Simulation summary

formula & space group & case & theory & remark & result & measured \\
\hline
magnesium mercury selenide (Mg$_{3}$HgSe$_{4}$) & P-43m & - & DFT-LDA & - & elastic constant C$_{44}$ 22.48 GPa; Poisson's ratio (Voigt–Reuss–Hill average) 0.367; longitudinal wave speed c$_{L}$ in a polycrystal 3.919 km/s; shear sound speed (polycrystalline) 1.798 km/s; elastic Debye temperature θ$_{D}$ 203.8 K & - \\
barium platinum germanide (BaPt$_{4}$Ge$_{12}$) & Im-3 & - & r²SCAN & - & Bader partial charge averaged over Ba sites 1.28 e; Bader partial charge averaged over Pt sites -0.96 e; Bader partial charge averaged over Ge sites 0.21 e & - \\
Pd$_{3}$Te$_{2}$Se$_{2}$ & C2/m & - & r²SCAN & - & partial DOS of Pd 4d states at E$_{F}$ per eV and Pd atom 0.33; partial DOS of Te 5s states at E$_{F}$ per eV and Te atom 0.031; partial DOS of Te 5p states at E$_{F}$ per eV and Te atom 0.57; partial DOS of Se 4p states at E$_{F}$ per eV and Se atom 0.39 & - \\
LaAuZn intermetallic & Pnma & - & r²SCAN & - & EFG tensor eigenvalue V$_{zz}$ for La 4.49 ×10²¹ V/m²; EFG asymmetry (La) 0.53; La quadrupolar coupling constant C$_{Q}$ (absolute value) 22.4 MHz; highest pure quadrupole resonance frequency of lanthanum 4.66 MHz; EFG tensor eigenvalue V$_{zz}$ for Zn 6.55 ×10²¹ V/m²; EFG asymmetry (Zn) 0.00 & - \\
NiFeTeO6 & P42nm & - & r²SCAN+U & - & Bader partial charge averaged over Ni sites 1.50 e; Bader partial charge averaged over Fe sites 2.00 e; Bader partial charge averaged over Te sites 3.43 e; Bader partial charge averaged over O sites -1.16 e & - \\
calcium bismuth indium oxide (Ca$_{2}$BiInO$_{6}$) & R-3 & - & r²SCAN & - & Pugh's ductility index (B/G) 2.09; speed of sound (longitudinal) 5.77 km/s; shear wave velocity 3.12 km/s; mean sound velocity v$_{m}$ 3.48 km/s; T$_{Debye}$ 434 K; minimum lattice contribution to the thermal conductivity 1.2 W m⁻¹ K⁻¹ & - \\
Sr4SbAsO & I4mm & electrons & HSE06 + SOC & - & maximum PF/τ at 300 K 2.6 ×10¹⁰ W/(m K² s); maximum PF/τ at 600 K 6.9 ×10¹⁰ W/(m K² s); maximum PF/τ at 900 K 15 ×10¹⁰ W/(m K² s) & - \\
a-Si$_{0.59}$Y$_{0.3}$Sr$_{0.11}$O$_{1.74}$ & - & - & r²SCAN+rVV10 & a learned potential made the glass & volumetric mass density 3.524 g/cc; E-modulus 79.706 GPa; mean cation coordination number 5.082; mean nearest-neighbour bond distance 2.043 Å; energy of formation -3.297 eV atom⁻¹ & - \\
NdPO4 & P21/c & - & rev-vdW-DF2 & - & volume 12.3 Å³ per atom & volume 12.14 Å³/atom (diffraction) \\
La$_{5}$Ni$_{2}$Al$_{3}$ intermetallic & Cmcm & neutral La vacancy ($\mathrm{V_{La}}$), 8g site at (0.22, 0.76, 0.25), under La-rich conditions & r²SCAN & - & defect formation energy without geometry optimisation 2.00 eV; change in total magnetic moment 0.0 μB & - \\
AgS2O6F2 & P21/c & - & HSE & - & calculated VBM–CBM gap 1.99 eV & - \\
cadmium mercury zinc sulfide (CdHgZn$_{2}$S$_{4}$) & I-42m & - & GGA-PBEsol & - & volume 22.0 Å³ per atom & - \\
a-Si$_{0.88}$Ti$_{0.12}$O$_{x}$ & - & - & r²SCAN+rVV10 & a learned potential made the glass; the cells have voids; this method failed its lab check; its conductivities tend to be low & Allen-Feldman thermal conductivity at 100 K 0.457 W m⁻¹ K⁻¹; Allen-Feldman thermal conductivity at 150 K 0.629 W m⁻¹ K⁻¹; Allen-Feldman thermal conductivity at 200 K 0.749 W m⁻¹ K⁻¹; Allen-Feldman thermal conductivity at 250 K 0.836 W m⁻¹ K⁻¹; Allen-Feldman thermal conductivity at 400 K 0.993 W m⁻¹ K⁻¹; Allen-Feldman thermal conductivity at 500 K 1.05 W m⁻¹ K⁻¹ & - \\
cesium lead copper fluoride (Cs$_{2}$PbCuF$_{6}$) & Fm-3m & - & r²SCAN shifted to the HSE06 gap & - & photon energy hν at the 10 per micron onset of direct absorption 3.85 eV; direct contribution to the absorption coefficient at 589 nm 0.00 per μm; maximum theoretical PV efficiency for a 0.5-micrometer-thick absorber (direct absorption only) 1.7 % & - \\
BiSbSe$_{3}$ & Pmn2$_{1}$ & - & HISS+SOC & - & calculated widest gap in the density of states around E$_{F}$ 1.083 eV; calculated gap between the highest occupied and lowest unoccupied levels 1.083 eV & - \\
thallium cobalt trichloride (TlCoCl$_{3}$) & Pbca & - & r²SCAN+U & - & occupied Cl 3p band center relative to the valence band maximum -1.89 eV & - \\
Al$_{4}$AgZnAu$_{4}$Sr$_{2}$ & C2/m & - & HSE & - & DOS near E$_{F}$ (about ±0.4 eV) 0.278 states/eV per atom & - \\
barium magnesium zirconium sulfide (Ba$_{2}$MgZrS$_{5}$) & Cmc2$_{1}$ & - & r²SCAN+rVV10 & - & incompressibility 48 GPa & - \\
C22H24N2NiO8 & P-1 & - & r²SCAN+rVV10 & - & shortest H–O distance 0.98 Å; shortest H–C distance 1.08 Å; shortest C–O distance 1.26 Å; C–C nearest-neighbor distance 1.34 Å; shortest N–C distance 1.34 Å; shortest Ni–O distance 2.04 Å & - \\
CdAg$_{2}$GeTe$_{3}$Se & Cm & - & r²SCAN+rVV10 & - & mean onsite force constant of the silver atoms 56 N/m; mean onsite force constant of the cadmium atoms 67 N/m; mean onsite force constant of the germanium atoms 160 N/m; mean onsite force constant of the tellurium atoms 110 N/m; mean onsite force constant of the selenium atoms 115 N/m & - \\
HgLi$_{2}$SiTe$_{4}$ & I-42m & - & r²SCAN+rVV10 & - & electron mass m* in the basal (ab) plane 0.15 m₀; electron effective mass along [001] 0.29 m₀ & - \\
YInGaSn & Pmmm & - & r²SCAN & - & spectral width of the hyperbolic regime 0.00 eV; average interband ε₂ between 800 and 2500 nm 50 & - \\
strontium astatide (SrAt$_{2}$) & P-3m1 & calculated at 300 K & r²SCAN+rVV10 & - & median velocity of phonons carrying heat along the worst-conducting direction 0.58 km/s; median relaxation time τ of the heat carriers in the most thermally resistive direction 19 ps & - \\
SrCaLaBiO6 & P-4n2 & - & r²SCAN & - & electron mass m* in the basal (ab) plane 0.71 m₀; electron effective mass along [001] 0.50 m₀ & - \\